At the LAK level, PtRuZrSi$_2$ (space group I$\bar{4}$m2) shows a DOS near E$_F$ (about ±0.2 eV) of 0.341 states/eV per atom.
At the PBE level, Al$_4$Sr (space group I4/mmm) shows a DOS near E$_F$ (about ±0.2 eV) of 0.244 states/eV per atom.
At the PBEsol level, ZnAu$_2$Hf (space group Fm$\bar{3}$m) shows a DOS near E$_F$ (about ±0.2 eV) of 0.407 states/eV per atom, an isotropic shear modulus μ (Hill approximation) of 22.91 GPa, a Young's modulus E in the Hill approximation of 65.60 GPa, an elastic modulus C$_{11}$ of 168.2 GPa, an elastic modulus C$_{12}$ of 155.1 GPa and an elastic modulus C$_{44}$ of 49.26 GPa.
At the PBE level, Pb$_2$CdS$_2$Se (space group I4/mmm) (on the lattice of MgPb2S2Se) shows a DOS near E$_F$ (about ±0.2 eV) of 0.021 states/eV per atom.
At the PBE level, L12 TiZn3 (space group Pm-3m) shows a DOS near E$_F$ (about ±0.2 eV) of 0.805 states/eV per atom and an average electron speed at the Fermi level of 3.561 10⁵ m/s.
According to PBEsol, Al$_2$CuPt (space group P3m1) has a DOS near E$_F$ (about ±0.2 eV) of 0.350 states/eV per atom, an isotropic shear modulus μ (Hill approximation) of 43.43 GPa, a Young's modulus E in the Hill approximation of 117.9 GPa, an elastic modulus C$_{11}$ of 182.8 GPa, an elastic modulus C$_{12}$ of 108.6 GPa and an elastic modulus C$_{13}$ of 100.0 GPa.
At the r²SCAN level, Cr3FeAs4 (space group P2/m) shows a DOS near E$_F$ (about ±0.2 eV) of 0.439 states/eV per atom, a degree of spin polarisation around E$_F$ of 27.75 % and a maximum local spin moment of 2.694 μB.
At the PBE level, niobium indium carbide MAX phase shows a DOS near E$_F$ (about ±0.2 eV) of 0.441 states/eV per atom.
At the GFN1-xTB (tight binding) level, BP (space group Fm-3m) shows a DOS near E$_F$ (about ±0.2 eV) of 0.390 states/eV per atom, an average electron speed at the Fermi level of 10.84 10⁵ m/s and an energy difference ΔE with respect to the zincblende phase of 954.5 meV/atom.
At the PW91 level, HfWVC3 (space group P3m1) shows a DOS near E$_F$ (about ±0.2 eV) of 0.461 states/eV per atom.
At the PBEsol level, an atomically thin sheet of FeMnSSe (+1.2% uniaxial strain in its plane, at right angles to a shortest lattice vector) (remark: doubtful) shows a DOS near E$_F$ (about ±0.2 eV) of 0.516 states/eV per atom, a degree of spin polarisation around E$_F$ of -11.79 %, a maximum local spin moment of 2.431 μB, an E$_{strained}$ − E$_{unstrained}$ of 0.208 meV/atom and a uniaxial stress as force per unit width (positive for tension) of 0.234 N/m.
In experiments on YS (Fm-3m), the shear modulus is 48.88 GPa (NaCl type, polycrystal), the Young's modulus is 125.5 GPa (single crystal, isotropic average of ultrasonic single-crystal elastic constants), the C11 is 250 GPa and the C12 is 20 GPa. According to PBE, NaCl-type yttrium monosulfide has a DOS near E$_F$ (about ±0.2 eV) of 0.442 states/eV per atom, an average electron speed at the Fermi level of 8.992 10⁵ m/s, an isotropic shear modulus μ (Hill approximation) of 44.55 GPa, a Young's modulus E in the Hill approximation of 115.9 GPa, an elastic modulus C$_{11}$ of 238.0 GPa and an elastic modulus C$_{12}$ of 26.13 GPa.
At the r²SCAN level, AlCu$_2$Ag (space group P$\bar{3}$m1) shows a DOS near E$_F$ (about ±0.2 eV) of 0.248 states/eV per atom, an average electron speed at the Fermi level of 8.427 10⁵ m/s, an isotropic shear modulus μ (Hill approximation) of 43.63 GPa, a Young's modulus E in the Hill approximation of 117.3 GPa, an elastic modulus C$_{11}$ of 177.2 GPa and an elastic modulus C$_{12}$ of 104.6 GPa.
According to LAK, YSi$_2$ (yttrium disilicide) (space group P6/mmm) (on the lattice of YGa2) has a DOS near E$_F$ (about ±0.2 eV) of 0.579 states/eV per atom and an average electron speed at the Fermi level of 7.386 10⁵ m/s.
At the r²SCAN level, a slab model of the (110) surface of NiPd (about 9 Å thick ({100} on the underlying cubic axes), with Ru for the outermost Pd) shows a DOS near E$_F$ (about ±0.2 eV) of 0.978 states/eV per atom, a degree of spin polarisation around E$_F$ of -54.80 % and a maximum local spin moment of 2.016 μB.
According to r²SCAN, AuCu3-type Pd$_3$Mg has a DOS near E$_F$ (about ±0.2 eV) of 0.927 states/eV per atom.